DFT results

Within r2SCAN+rVV10, LaBiS (space group I4/mmm) is found to have a Bi quadrupolar coupling magnitude of 903 MHz, a Bi NQR frequency ν_NQR (highest line) of 150 MHz, a principal component of the electric field gradient at the sulfur site of -3.47 ×10²¹ V/m², an EFG asymmetry parameter η at the S site of 0.00, a S quadrupolar coupling magnitude of 5.83 MHz and a S NQR frequency ν_NQR (highest line) of 2.91 MHz.

Within r2SCAN, Al on Y's site next to Si on Y's site in cubic Y2O3 (space group Ia-3) is found to have a metastable (+1/0) CTL above the VBM of 4.14 eV and a metastable (0/-1) CTL above the VBM of 3.98 eV.

Within PBEsol, hafnium zirconate (space group Pmn2₁) is found to have a V/N of 9.9 Å³/atom.

Cd5SeTe4 (space group R-3m) was studied in MVS, where its calculated energy gap equals 0.00 eV. In the lab, Cd5SeTe4 (alloy, F-43m) shows a band gap of 1.43 eV (photoluminescence).

In₃Se₄ (space group R3̄m) was studied in r2SCAN+rVV10, where its mass per unit volume equals 6.20 g/cm3, its energy relative to competing phases equals 12 meV/atom, its cohesive energy per atom equals 3.32 eV/atom and its N(EF) equals 0.14 per eV per atom.

La₂ZnNiO₆ (space group R3̄) was studied in r2SCAN+U, where its V/N equals 11.5 Å³/atom.

NiAgSb₄ (space group P2₁/c) was studied in r2SCAN, where its number of 5p electrons per antimony atom in filled states equals 3.3 and its occupied Sb 5p band centre relative to EF equals -3.14 eV.

Within r2SCAN+rVV10, alpha-molybdenum(IV) telluride is found to have a ΔEf of -0.31 eV/atom. Experiment gives MoTe2 (P21/m) a formation enthalpy of -84 kJ/mol, or -0.2902 eV/atom (powder, 298.15 K, quoted from O'Hare and Hope).

SrBiNpO6 (space group P-31c) was studied in r2SCAN shifted to the HSE06 gap, where its RI (long-wavelength limit) equals 2.15, its ε_inf equals 4.63, its n at 589 nm equals 2.25, its Δn (long-wavelength limit) equals 0.268, its birefringence at 589 nm equals 0.318 and its Abbe number equals 15.

Within r2SCAN, Ba₂AgSbO₆ (space group I4/m) is found to have a dimensionless Fröhlich coupling strength for electrons of 2.31, a polaron binding energy for electrons of 115 meV, a polaron mass for electrons of 3.7 mₑ and an averaged LO-phonon energy ELO of 48 meV.

Sr₂MgPt₇P₃ (space group I4̄m2) was studied in r2SCAN, where its spectral width of the hyperbolic regime equals 0.00 eV and its average interband contribution to Im(ε) in the 800–2500 nm range equals 42.

Within r2SCAN, Mg₃CoAl₃Si₂ (space group P6̄2m) is found to have a ħω_p of 4.62 eV, an rms band velocity at the Fermi level of 7.77 ×10⁵ m/s, a bulk resistivity × electron mean free path of 19.1 ×10⁻¹⁶ Ω m², a ħω_p,min of 2.79 eV, a maximum plasma frequency of 6.95 eV and a ρλ product along the best axis of 9.22 ×10⁻¹⁶ Ω m².

Within r2SCAN+rVV10, a tetragonal Mo₃B₂(201)/monoclinic TiS₃(001) stack (remark: this method failed a lab check: work of separation) is found to have a work of interfacial separation of 2.16 J/m².

Na₂PaBr₆ (space group P4₂/mnm) was studied in r2SCAN+rVV10, where its hull distance equals 12 meV/atom, its cohesive energy per atom equals 3.74 eV/atom, its mass per unit volume equals 4.22 g/cm3 and its E_form (SOC) equals -1.732 eV/atom.

Within r2SCAN+rVV10, SnSb₂Te₃ (space group P3̄m1) is found to have a B0 of 35 GPa.

Ca₃PBr₃ (space group Pm3̄m) was studied in r2SCAN+rVV10, where its rigidity modulus equals 28 GPa and its Young's modulus equals 68 GPa.

Within r2SCAN, Ni₂Pt₃Zn₄ (space group C2/m) is found to have a volume scaling exponent of the magnetic moment of 7.47 and a bulk modulus of 185 GPa.

Within HSE06, Auᵢ in melt-quenched amorphous Si₂N₂O (remark: this method failed its lab check in oxides; a learned potential made the glass) is found to have a SD of the (+1/0) level above EV over sites of 0.33 eV, a SD of the (0/-1) level above EV over sites of 0.40 eV and a SD of the (+1/-1) level above EV over sites of 0.33 eV.

BaSr₅Ag (space group P2₁/m) was studied in r2SCAN, where its electron population outside the atomic regions per formula unit equals 0.53.

Within r2SCAN, Sc₆CP₂S₃ (space group C2/m) is found to have a spectral width of the hyperbolic regime of 0.00 eV and an average interband contribution to Im(ε) in the 800–2500 nm range of 3.1.

Within PBEsol, Cd8S3Se5 (space group R3m) is found to have a V/N of 26.8 Å³/atom.

RbCdInCl₆ (space group P312) was studied in PBEsol, where its polycrystalline shear modulus in the Voigt-Reuss-Hill approximation equals 6.39 GPa, its E_Hill equals 16.95 GPa, its stiffness matrix element C11 equals 34.09 GPa, its stiffness matrix element C12 equals 17.95 GPa and its stiffness matrix element C13 equals 11.12 GPa.

Within r2SCAN+U, Ba₃Ce₂O₅Cl₂ (space group I4/mmm) is found to have a calculated minimum direct band gap of 0.19 eV.

Within r2SCAN+SOC, Li₆US₆ (space group R3̄m) is found to have a spin-orbit-induced spin splitting in the valence band of 0.00 meV, a valence-band spin-splitting constant of 0.00 eV Å, a magnitude of the conduction-band spin splitting of 0.00 meV and a spin-splitting coefficient α for conduction electrons of 0.00 eV Å.

Tm₃CrO₆ (space group R3̄) was studied in r2SCAN, where its ΔEf equals -3.62 eV/atom.

Ba₆ZrS₈ (space group Fm3̄m) was studied in r2SCAN, where its r2SCAN-BTE phonon thermal conductivity at 300 K, maximised over all directions equals 2.42 W/mK.

Ba3Pd2In9 (space group Immm) was studied in r2SCAN, where its distance between the nearest palladium and indium atoms equals 2.76 angstrom, its closest In–In contact distance equals 2.98 angstrom and its distance between the nearest barium and indium atoms equals 3.57 angstrom.

Within LDA, Cd₅S₃Se₂ (space group I4̄m2) (+2% [001] uniaxial strain) (remark: without LO-TO splitting) is found to have a highest-frequency Γ mode without LO–TO splitting of 308 cm^-1.

antiperovskite tetracobalt nitride was studied in TM, where its ΔEf equals 0.07 eV/atom.

Within r2SCAN, SrScPt₂Ga (space group I4̄m2) is found to have an average interband contribution to Im(ε) in the 800–2500 nm range of 23.

Within r2SCAN+rVV10, C7H8O2S (space group P-1) is found to have a hull distance of 213 meV/atom, a cohesive energy per atom of 4.74 eV/atom and a mass per unit volume of 1.54 g/cm3.

Sb4Si3O12 (space group I-43d) was studied in HSE06, where its calculated minimum direct band gap equals 5.42 eV and its calculated electronic band gap Eg with SOC included equals 5.32 eV.